First-principles data

formula; space group; functional; remark; result; experiment
beta-PrZnPO; R-3m; HSE06; 4f levels left out; theoretical least direct gap 1.98 eV; -
CsLaMnS3; Cmcm; HSE06; -; theoretical least direct gap 3.10 eV; -
HgThTe2 (mercury thorium telluride); Fm-3m; HSE06; -; theoretical least direct gap 0.67 eV; -
Li2Pb2CuB4O10; C2/c; HSE06; -; "theoretical least direct gap 4.23 eV; theoretical band gap with spin-orbit coupling 4.18 eV"; -
hexagonal SrNiO3; -; GW (G0W0@r2SCAN); -; "theoretical least direct gap 2.98 eV; quasiparticle weight at valence top 0.68; quasiparticle weight at conduction bottom 0.70; theoretical band gap with spin-orbit coupling 2.81 eV; theoretical least direct gap with spin-orbit coupling 2.98 eV"; -
Li3Er3SnS8 (lithium erbium tin sulfide); R-3m; r²SCAN; 4f levels left out; "theoretical least direct gap 1.16 eV; theoretical band gap with spin-orbit coupling 1.11 eV; theoretical least direct gap with spin-orbit coupling 1.13 eV"; -
C6H12N2O8; P21/c; HSE06; -; "theoretical least direct gap 5.60 eV; theoretical band gap with spin-orbit coupling 5.57 eV"; -
LaInWO6 (lanthanum indium tungsten oxide); P-31c; HSE06; -; "theoretical least direct gap 4.22 eV; theoretical band gap with spin-orbit coupling 4.11 eV; theoretical least direct gap with spin-orbit coupling 4.16 eV"; -
KGaUBr6 (potassium gallium uranium bromide); P-31c; HSE06; -; theoretical least direct gap 2.64 eV; -
calcium ferrite-type SrIn2O4; -; HSE06; -; "theoretical least direct gap 3.52 eV; theoretical band gap with spin-orbit coupling 3.46 eV"; band gap = 3.6 eV (tunnel structure)
Rb2LiPuCl6 (rubidium lithium plutonium chloride); Fm-3m; r2SCAN+rVV10; -; "theoretical least direct gap 1.14 eV; theoretical band gap with spin-orbit coupling 0.92 eV"; -
PtGeS; Pca21; HSE06; -; theoretical least direct gap 1.96 eV; -
K2BaIrO5 (potassium barium iridium oxide); Immm; HSE06; -; theoretical least direct gap 2.02 eV; -
SmMo2O7F; P2/c; r²SCAN; 4f levels left out; theoretical least direct gap 3.55 eV; -
C7H10CuF6NS2; C2/c; HSE06; -; "theoretical least direct gap 3.30 eV; theoretical band gap with spin-orbit coupling 3.28 eV"; -
LiYPtGe (lithium yttrium platinum germanide); F-43m; HSE06; -; "theoretical least direct gap 1.31 eV; theoretical band gap with spin-orbit coupling 1.08 eV; theoretical least direct gap with spin-orbit coupling 1.15 eV"; -
BaZnB2O5; C2; HSE06; -; "theoretical least direct gap 5.92 eV; theoretical band gap with spin-orbit coupling 5.45 eV"; -
LaWBO6; P21; HSE06; -; "theoretical least direct gap 5.79 eV; theoretical band gap with spin-orbit coupling 5.43 eV; theoretical least direct gap with spin-orbit coupling 5.76 eV"; -
CsLiZnPo2; I-4m2; HSE06; -; "theoretical least direct gap 1.54 eV; theoretical band gap with spin-orbit coupling 0.74 eV; theoretical least direct gap with spin-orbit coupling 0.74 eV"; -
Na3Np2VN6; C2/m; r²SCAN; -; "theoretical least direct gap 0.35 eV; theoretical band gap with spin-orbit coupling 0.16 eV"; -
Rb2Ba2O3; R-3m; HSE06; -; theoretical least direct gap 2.09 eV; -
AlTa3S6 (aluminum tantalum sulfide); P6_3/mcm; HSE06; -; "theoretical least direct gap 0.98 eV; theoretical band gap with spin-orbit coupling 0.12 eV; theoretical least direct gap with spin-orbit coupling 0.98 eV"; -
K2Cu2TiS4; P42/mcm; r2SCAN+rVV10; -; theoretical least direct gap 1.98 eV; band gap = 2.04 eV (optical absorption)
Rb2AgCrCl6 (rubidium silver chromium chloride); Fm-3m; HSE06; -; theoretical least direct gap 2.96 eV; -
TlCuCrCl6 (thallium copper chromium chloride); C2; HSE06; -; "theoretical least direct gap 2.30 eV; theoretical band gap with spin-orbit coupling 2.26 eV"; -
BN; Fmm2; r2SCAN+D4; -; theoretical least direct gap 5.16 eV; BN (hexagonal layered, P63/mmc): smallest direct gap = 6.36 eV (film, 300 K, photocurrent excitation spectroscopy)
Ra2BiI (radium bismuth iodide); R-3m; HSE06; -; "theoretical least direct gap 1.44 eV; theoretical band gap with spin-orbit coupling 0.91 eV; theoretical least direct gap with spin-orbit coupling 0.91 eV"; -
BiCoSnO5 (bismuth cobalt tin oxide); C2/c; HSE06; -; "theoretical least direct gap 2.72 eV; theoretical band gap with spin-orbit coupling 2.67 eV"; -
BaPbTi2O6 (barium lead titanium oxide); I4mm; HSE06; -; "theoretical least direct gap 3.64 eV; theoretical band gap with spin-orbit coupling 3.22 eV"; -
PbTa2V2O11 (lead tantalum vanadium oxide); R-3m; HSE06; -; "theoretical least direct gap 4.14 eV; theoretical band gap with spin-orbit coupling 4.03 eV; theoretical least direct gap with spin-orbit coupling 4.03 eV"; PbTa2V2O11 (Cm): band gap = 2.24 eV (powder, UV-vis diffuse reflectance)
TlSeO3; P21/c; HSE06; -; "theoretical least direct gap 3.09 eV; theoretical band gap with spin-orbit coupling 2.78 eV; theoretical least direct gap with spin-orbit coupling 3.09 eV"; -
MoTeSe; P-3m1; HSE06+D3; -; "theoretical least direct gap 1.81 eV; density 8.04 g/cm³; energy above competing phases 29 meV/atom"; -